DFT results

r2SCAN gives CaSc2Cu3 (P4/mmm) an absorptive part of the interband relative permittivity at 3 eV of 7.5 and an absorptive part of the interband relative permittivity at 5 eV of 6.5.
r2SCAN gives Ga4SbP3 (P-43m) a ΔE_mix vs. F-43m GaP and F-43m GaSb of 65.74 meV atom⁻¹.
r²SCAN+rVV10 gives hexagonal V2AlC(0001) on monoclinic Sb2AsS2(20-1) a shortest film–substrate distance of 2.31 Å and an interface dipole potential step ΔV of 0.52 eV.
mBEEF predicts that CsNaCdS2 (I-4m2) has an atomic volume of 29 Å3/atom.
r²SCAN+rVV10 predicts that BiIn2GaS6 (P21/m) has a K0 of 42 GPa.
r2SCAN predicts that BaSi2O5 (Pnma) has a shear modulus G of 36 GPa and an E-modulus of 90 GPa.
DD-RSH-CAM gives Nb on Sc's site in wolframite-type ScNbO4 (P2/c) a luminescence band width at room temperature for capture of a hole by the defect with charge +1 of 0.72 eV.
r2SCAN gives Zr2Au2Ga3 (Cmcm) an absorptive part of the interband relative permittivity at 3 eV of 16 and an absorptive part of the interband relative permittivity at 5 eV of 10.
r2SCAN predicts that MgIr4B4 (P42/nmc) has an absorptive part of the interband relative permittivity at 0.5 eV of 35, an absorptive part of the interband relative permittivity at 0.75 eV of 25, an absorptive part of the interband relative permittivity at 1 eV of 24, an absorptive part of the interband relative permittivity at 1.25 eV of 20, an absorptive part of the interband relative permittivity at 1.5 eV of 17 and an absorptive part of the interband relative permittivity at 2 eV of 20.
r2SCAN gives the (001) surface of ScPdZn (Cmcm) (ending in half a plane of Zn over ScPd) a mean of the two principal surface stresses (tension positive) of 1.1 N/m.
r2SCAN predicts that GaCr3HfSe8 (R3m) has an average Ga vibrational frequency ωav of 167 cm-1, an average Cr vibrational frequency ωav of 218 cm-1, an average Hf vibrational frequency ωav of 116 cm-1 and an average Se vibrational frequency ωav of 157 cm-1.
r2SCAN gives SrAg2ScF8 (P-1) (remark: has imaginary modes; may be too low, without LO-TO splitting) a highest phonon frequency ω_max of 488 cm-1.
r²SCAN+rVV10 gives La6RhBi2 (P-62m) a resistivity–mean free path product along the worst axis of 47.8 ×10⁻¹⁶ Ω m² and a transport spin polarization of 6 %.
HSE06 gives the (110) surface plane of NaS2 (sodium tetrasulfide) (I-42d) (top layer S, then 2 S, from the bulk band edges) an E_vac − E_CBM of 3.4 eV.
HSE06 predicts that diffusion of interstitial bromine in ordered zinc-blende In0.5Ga0.5As (1- charge state) has an Em in the (0 0 1) plane of 0.97 eV.
r2SCAN predicts that Bi2O2(AsO4) (P21/c) has an energy above the convex hull of 104 meV atom⁻¹, an energy of cohesion of 3.94 eV/atom, a crystal density of 7.74 g/cc and an energy of formation including the spin-orbit interaction of -1.107 eV/atom.
PBEsol predicts that rock-salt hafnium nitride (-0.8% uniaxial strain parallel to [111]) has a density of states within about 0.2 eV of the Fermi energy of 0.297 states/eV per atom, an average Fermi velocity of 11.01 10⁵ m/s, an isotropically averaged Drude plasma energy of 9.293 eV, an ab-plane unscreened plasma frequency of 9.308 eV, a bare c-axis plasma frequency ωp,c of 9.262 eV and a direction-averaged ρλ of 6.510 10⁻¹⁶ Ω m². When HfN (Fm-3m) is measured, the plasma energy is 7.3 eV (film, 295 K, Drude-Lorentz fit to published optical spectra) and the plasma energy is 8.09 eV (film, 295 K, Drude-Lorentz fit to published optical spectra).
r2SCAN predicts that K2Ca2PoO6 (C2/m) has an E_form of -2.0 eV/atom.
r2SCAN gives Sc6Co5Pd (Cmmm) an average Bader volume of Sc of 10.8 Å^3, an average Bader volume of Co of 20.5 Å^3 and an average Bader volume of Pd of 24.5 Å^3.
r2SCAN predicts that MgFe22B6 (Fm-3m) has a μ_0M_s of 2.09 T and a spin polarisation at the Fermi level of -49 %.
r2SCAN predicts that the (0001) surface of NdCuSi (P63/mmc) (ending in CuSi over Nd and, on the other side, ending in Nd over CuSi) has a surface energy γ̄ (mean of top and bottom surfaces) of 1.71 J/m2 and a mean direction-averaged surface stress (tensile positive) of 1.9 N/m.
r²SCANh predicts that Cu2As2ClF9 (P1) (distant dopant pair) (remark: not the ground state; doubtful) has a calculated widest band gap in the vicinity of the Fermi level of 2.914 eV.
r²SCAN+rVV10 gives Ag3Sn2GeTe6 (C2/m) a calculated Eg of 0.0 eV.
r2SCAN predicts that Ba5In2Sb (I4/mcm) has a Ba 5d PDOS at EF (states/eV/Ba atom) of 0.48, an In 5s PDOS at EF (states/eV/In atom) of 0.022, an In 5p PDOS at EF (states/eV/In atom) of 0.65, a Sb 5s PDOS at EF (states/eV/Sb atom) of 0.004 and a Sb 5p PDOS at EF (states/eV/Sb atom) of 0.060.